r2SCAN predicts that La8Fe4Ti4As3N12S [No. 99] has a magnetic moment per atom of 0.00 μ_B/atom.
rev-vdW-DF2+SOC gives Zr2FeIr [P4/mmm] (spins up-up-down) a magnetic moment per atom of 0.10 μ_B/atom.
HSE06 predicts that fischesserite (Ag3AuSe2) has a magnetic moment per atom of 0.00 μ_B/atom.
r2SCAN+rVV10 predicts that VS3 [No. 11] has a magnetic moment per atom of 0.00 μ_B/atom.
r2SCAN gives a (100) surface slab of MnPd2Ga (~8 Å thick ({110} of the parent tetragonal lattice), outermost Ga replaced by Cd) a magnetic moment per atom of 1.16 μ_B/atom.
r2SCAN gives Co2AlGe [P4/mmm] a magnetic moment per atom of 0.34 μ_B/atom.
r2SCAN predicts that BaSrCa2Cu [P4/mmm] has a magnetic moment per atom of 0.03 μ_B/atom.
r2SCAN predicts that Tm3O4F [No. 166] (remark: 4f moments left out) has a magnetic moment per atom of 0.00 μ_B/atom.
r2SCAN gives Ti4CoSb2 [No. 140] a magnetic moment per atom of 0.00 μ_B/atom.
r2SCAN predicts that TaVWCrAgAl [No. 38] has a magnetic moment per atom of 0.21 μ_B/atom.
PBEsol+SOC predicts that USeAs [No. 129] has a magnetic moment per atom of 0.58 μ_B/atom. As measured, USeAs (P4/nmm) has a saturation moment per atom of 0.43 μB (4.2 K, spontaneous moment from easy-axis magnetisation).
rev-vdW-DF2 predicts that VMoS2Te2 [No. 8] has a magnetic moment per atom of 0.11 μ_B/atom.
r2SCAN predicts that Mn3Pt12Sn [No. 123] has a magnetic moment per atom of 0.88 μ_B/atom.
r2SCAN+U gives TlCrF3 [No. 127] a magnetic moment per atom of 0.00 μ_B/atom.
AM05 gives LaPdMnGe2 [No. 119] (magnetic moments in a 120° spiral) a magnetic moment per atom of 0.00 μ_B/atom.
PBEsol gives Ba3Ta4O12 [Im-3m] a magnetic moment per atom of 0.00 μ_B/atom.